Simulation summary

GaSiP [R3m, no. 160] by PBEsol → computed smallest direct gap 1.229 eV
Na4CdAs2 [R-3m, no. 166] by r2SCAN → computed smallest direct gap 1.003 eV
MgZn2SeTe2 [Imm2, no. 44], on the lattice of CdZn2SeTe2 by HSE06 → computed smallest direct gap 2.423 eV
C16H11BrO [P21/c, no. 14], at 1 GPa by DD-PBE0+SOC → computed smallest direct gap 3.558 eV
CsNa2As [Fm-3m, no. 225] by r²SCAN0 → computed smallest direct gap 2.324 eV
2H-WSe2, +4.5% shear strain between [1-100] and [11-20] by rev-vdW-DF2 → computed smallest direct gap 1.507 eV; vs experiment: unstrained WSe2 (P63/mmc): smallest direct gap 1.69 eV (0 K, reflectance of the A exciton)
K4Au2PBi [Amm2, no. 38], +2% uniaxial strain along [100], other dimensions held by HSE06 → computed smallest direct gap 1.557 eV, energy relative to the unstrained cell 1.201 meV/atom, uniaxial stress, positive in tension 0.452 GPa
ordered MgSe0.5Te0.5 [I-42d, no. 122], -0.75% biaxial strain in the (100) plane by GW (G0W0 from r²SCAN) → computed smallest direct gap 3.972 eV
BaMg2Si2O7 [C2/c, no. 15] by GW (G0W0 from r²SCAN) → computed smallest direct gap 7.383 eV
langasite-type La3Ga5SnO14 by r2SCAN → computed smallest direct gap 4.158 eV; vs experiment: band gap 4.6 eV (langasite family)
Cs4BaSr3Bi4 [I-42m, no. 121], +1.6% biaxial strain in the (001) plane by r²SCANh → computed smallest direct gap 1.501 eV
rhombohedral Al4C3, -1.5% biaxial strain in the (11-20) plane by HSE06 → computed smallest direct gap 2.876 eV
RuO4 [C2/c, no. 15], -1% biaxial strain in the (001) plane by GW (G0W0 from PBEsol) → computed smallest direct gap 4.794 eV
Pb4CdSTe4 [R-3m, no. 166], +0.8% biaxial strain in the (0001) plane by DD-r²SCANH → computed smallest direct gap 1.126 eV
La2LuAlO6 [P21/c, no. 14] by PBE0 → computed smallest direct gap 6.969 eV
CaPbTl2Se2Cl2 [R3m, no. 160] by HSE06 → computed smallest direct gap 2.018 eV
SiC [P3m1, no. 156], -1.5% uniaxial strain along [11-20] by PBEsol+D3(BJ) → computed smallest direct gap 2.876 eV; vs experiment: unstrained SiC (cubic, F-43m): smallest direct gap 6.0 eV (300 K)
Ga3PAsSb [Imm2, no. 44] by HSE06 → computed smallest direct gap 1.114 eV
AgTlSnCl5F [P1, no. 1] by MGGAC → computed smallest direct gap 3.114 eV
Lu2Se3 [C2/m, no. 12] by HSE06 → computed smallest direct gap 2.617 eV
KAgZrF6 [P312, no. 149], at 20 GPa by HSE12+SOC → computed smallest direct gap 5.154 eV
Cu2SiS3 [Cmc21, no. 36] by HSE06 → computed smallest direct gap 2.616 eV; vs experiment: Cu2SiS3 (Cc): band gap 2.56 eV (powder)
Al2PN [Cm, no. 8], (010) slab, 15.6 Å film by PBEsol+D3 → computed smallest direct gap 2.471 eV
TlSbO4 [Cmmm, no. 65], (010) slab, 10.8 Å film by HSEsol → computed smallest direct gap 1.641 eV
C8H8N2O2 [C2/c, no. 15], at 3 GPa by evGW0@PBEsol → computed smallest direct gap 4.642 eV
ZrPt2Se6 [P-31m, no. 162] by HSE06+D3(BJ) → computed smallest direct gap 1.418 eV
C6H10O3 [P32], at 6 GPa by HSE06+D3(BJ) → computed smallest direct gap 6.154 eV
CaTi2O4-type MgAl2O4, +2.25% uniaxial strain along [100] by PBEsol → computed smallest direct gap 4.995 eV
LiTi2IO6 [R3] by HSE06 → computed smallest direct gap 1.475 eV
Cd4SSeTe2 [R3m], +1% biaxial strain in the (0001) plane, other dimensions held by HSE06 → computed smallest direct gap 0.921 eV, energy relative to the unstrained cell 1.971 meV/atom, mean in-plane stress, positive in tension 0.994 GPa
LaLuO3 [P3m1, no. 156] by HSE06@PBE → computed smallest direct gap 6.095 eV; vs experiment: LaLuO3 (Pnma): optical gap 5.6 eV (at an unstated temperature, on a single crystal)
Ba2SiS4 [P21/m], on the lattice of Sr2SiS4 by HSE06 → computed smallest direct gap 3.908 eV